- TaVC2 (P-3m1), on the lattice of MoVC2: r²SCAN (ρλ)_ab 7.579 10⁻¹⁶ Ω m², bulk resistivity × MFP, c direction 9.051 10⁻¹⁶ Ω m²
- KYF4 (No. 141): optB86b-vdW V/N 15 Å3/atom; vs measured: KYF4 (P32): volume 16.39 Å³/atom (293 K, diffraction)
- Ba2TeS (No. 123): PBEsol Hill-averaged shear modulus GH 21.04 GPa, Young's modulus E in the Hill approximation 53.14 GPa, highest Gamma-point phonon wavenumber of the calculated cell 135.1 cm-1, ΔH_mix relative to BaS (Fm-3m) and BaTe (Fm-3m) 89.55 meV atom⁻¹, Voigt-Reuss-Hill Poisson ratio ν_VRH 0.263, longitudinal acoustic velocity (polycrystalline average) 3.670 km/s
- 4H-SiC crystal grown in hydrogen (10^−1 bar, 2200 °C, anion share 0.5) with Al incorporated at 10^19.95 cm⁻³: VASP (PBEsol) (remark: hydrogen from H2 or its compound with the anion, whichever gives it the lower chemical potential; in holes, at the solubility limit) base-10 logarithm of the doping limit per cm³ 20.63
- YNi2Al3 (No. 63): r²SCAN magnetic moment per atom 0.0 μB per atom
- Tl3VO4 (No. 217): HSE06 theoretical E_gap 3.1 eV
- rock salt CaSe, biaxial ε∥ = -2%, (001) plane: PBEsol theoretical E_gap 1.8 eV; vs measured: unstrained CaSe (NaCl structure, Fm-3m): band gap 3.85 eV (2 K, indirect, X-Gamma)
- HfNi4As2 (P42/mnm): r²SCAN (remark: the magnetic order is undecided) largest local moment 0.09 Bohr magnetons, magnetization 0.05 T, absolute value of the spin polarization at EF 4 %, energy of the lowest non-ferromagnetic order relative to the ferromagnetic state 0.0 meV per magnetic atom
- CaLaN2H (No. 160): r2SCAN+rVV10 magnetic moment per atom 0.0 μB per atom
- TiRu2Ga (No. 123): PBEsol theoretical E_gap 0.0 eV
- Ti2Mo2CN (No. 119): PBEsol min. optical phonon freq. at Γ (imag. as negative) 136.3 cm-1, basal-plane ρe-ph at 300 K 77.28 μΩ-cm, phonon resistivity ρph parallel to c at T = 300 K 81.88 μΩ-cm, electron-phonon interaction constant lambda 0.759, electronic mean free path ℓ at 300 K 1.726 nm
- CoB2O4 (I-4): r²SCAN mass density 4.12 g/cm³, E_hull (compound itself excluded from the hull) 54 meV atom⁻¹, E_coh 6.21 eV per atom
- CaSSe4 (No. 63): PBEsol min. optical phonon freq. at Γ (imag. as negative) -25.53 cm-1
- NiMn2O4 (Imma): r²SCAN magnetic moment per atom 0.9 μB per atom; vs measured: NiMn2O4 (phase not stated): saturation moment per atom 0.25 μB (4.2 K, cation distribution parameter y = 0.93)
- CaCu5-type LaNi5 (No. 191): r²SCAN shear modulus of elasticity 62 GPa, elastic modulus 164 GPa; vs measured: shear modulus 55.5 GPa (single crystal), Young's modulus 162.8 GPa (0 K, resonant ultrasound)
- K2NaCu3As2 (No. 160): r²SCAN theoretical minimum direct band gap 1.09 eV
- CaNi3Mn4O12 (No. 204): r²SCAN largest local moment 2.40 Bohr magnetons, magnetization 0.38 T, energy of the lowest non-ferromagnetic order relative to the ferromagnetic state -76 meV per magnetic atom
- Ca3Rh(CN)3 (No. 176): r²SCAN mass density 3.11 g/cm³, E_hull (compound itself excluded from the hull) 40 meV atom⁻¹, E_coh 5.61 eV per atom
- beta-Ag2Te (P21/c): r2SCAN+rVV10 mass density 8.45 g/cm³, E_hull (compound itself excluded from the hull) -46 meV atom⁻¹, E_coh 3.03 eV per atom, total DOS at the Fermi energy 0.01 per eV per atom; vs measured: density 8.5 g/cm³ (hessite), cohesive energy 2.82 eV per atom (heats of formation)
- LuAlO3 (Pnma), (120) surface: r2SCAN+rVV10 surface formation energy 2.2 J/m^2
- WZ AlAs, biaxial ε∥ = +2%, (0001) plane: PBE+D3(BJ) (remark: without LO-TO splitting) highest-frequency Γ mode without LO–TO splitting 355 cm-1; vs measured: unstrained AlAs (zinc blende, F-43m): highest zone-centre phonon 363 cm⁻¹ (Raman)
- YSnP2 (No. 166): r2SCAN with the coupling to phonons Sommerfeld constant γ from r2SCAN 7.30 mJ/(mol K²)
- C15 ZrV2 (Fd-3m): PBEsol a 7.254 Å, mass density 6.721 g/cm³, average nearest-neighbor distance 2.712 Å, shortest center-to-vertex distance in the V coordination polyhedron 2.565 Å, maximum first-shell bond length around vanadium 2.565 Å; vs measured: a = 7.419 Å (diffraction), density 6.4 g/cm³
- Zr2IrAl3 (No. 166): r²SCAN mass density 7.41 g/cm³, E_coh 5.71 eV per atom, total DOS at the Fermi energy 0.51 per eV per atom